AsGaPSc (R3m, #160) was studied in PBEsol, where its bulk elastic modulus equals 66 GPa.
Within r2SCAN, HfSb3SnZr4 (C2/m, #12) is found to have a density of 8.56 g cm⁻³, an energy of cohesion of 5.16 eV/atom and a density of states at the Fermi level of 0.59 per eV per atom.
NiMnCr2O6 (R3) was studied in r2SCAN+U, where its formation enthalpy equals -1.99 eV/atom.
zinc-blende aluminum monophosphide ((001)-plane biaxial strain: +1.2%) was studied in PBEsol+D3(BJ), where its computed band gap Eg equals 1.26 eV. In experiments on unstrained AlP (F-43m), the band gap is 2.45 eV (300 K).
LiTi2Cu4In (R-3m) was studied in r2SCAN, where its elastic shear modulus equals 46 GPa and its modulus of elasticity equals 122 GPa.
Ca4P2Se (I-42d) was studied in r2SCAN, where its density equals 2.96 g cm⁻³, its energy relative to competing phases equals -10 meV per atom and its energy of cohesion equals 4.15 eV/atom.
Within r2SCAN+U, CoO7ReV (Cmc21, #36) (remark: the magnetic order is undecided) is found to have a maximum magnetic moment on an individual atom of 2.55 μ_B, a magnetisation μ0M of 0.19 T and an energy change from FM to the most stable non-FM ordering of 0.0 meV per magnetic atom.
Within r2SCAN, Be2CuTe4Tl (Pc, #7) is found to have a density of 6.21 g cm⁻³, an energy relative to competing phases of 42 meV per atom and an energy of cohesion of 3.12 eV/atom.
Within r2SCAN, trilead tetraoxide (C2/m, #12) is found to have a density of 9.32 g cm⁻³, an energy relative to competing phases of 42 meV per atom and an energy of cohesion of 3.96 eV/atom. Experimentally, Pb3O4 (P42/mbc) has a density of 8.925 g/cm³. Experimentally, Pb3O4 (tetragonal, P42/mbc) has a cohesive energy of 3.3927 eV per atom (0 K).
Within LDA, zinc-blende cadmium monosulfide(110) (18.5 Å thick layer) is found to have a surface electron affinity (EA) of 4.58 eV. In the lab, CdS (P63mc) shows a surface electron affinity of 4.8 eV (single crystal, photoemission).
AuCa2ISi (R3m, #160) was studied in r2SCAN, where its formation enthalpy equals -1.11 eV/atom.
CsPtF3 (Pm-3m) was studied in r2SCAN, where its maximum magnetic moment on an individual atom equals 1.09 μ_B, its magnetisation μ0M equals 0.00 T and its energy change from FM to the most stable non-FM ordering equals -274 meV per magnetic atom.
argutite (germanium(IV) oxide) was studied in PBEsol, where its bulk elastic modulus equals 229 GPa. When it is measured, the bulk modulus is 250 GPa (rutile type).
Within MEAM (force field), CoFe2(100) (Fmmm, #69) (7.0 Å thick layer) is found to have a surface energy per unit area of 2.39 J m-2.
Within r2SCAN, GeSiZr (Cmcm, #63) is found to have a density of 6.06 g cm⁻³, an energy relative to competing phases of 9 meV per atom, an energy of cohesion of 5.39 eV/atom and a density of states at the Fermi level of 0.20 per eV per atom.
Within PBE, zinc-blende Si0.5Ge0.5 ((001)-plane biaxial strain: -2.4%) (remark: without LO-TO splitting) is found to have a highest optical phonon frequency at Γ of 413 cm⁻¹. As measured, Si0.5Ge0.5 (diamond-type random alloy, Fd-3m) has a highest zone-centre phonon of 490 cm⁻¹ (film, 300 K, Raman scattering).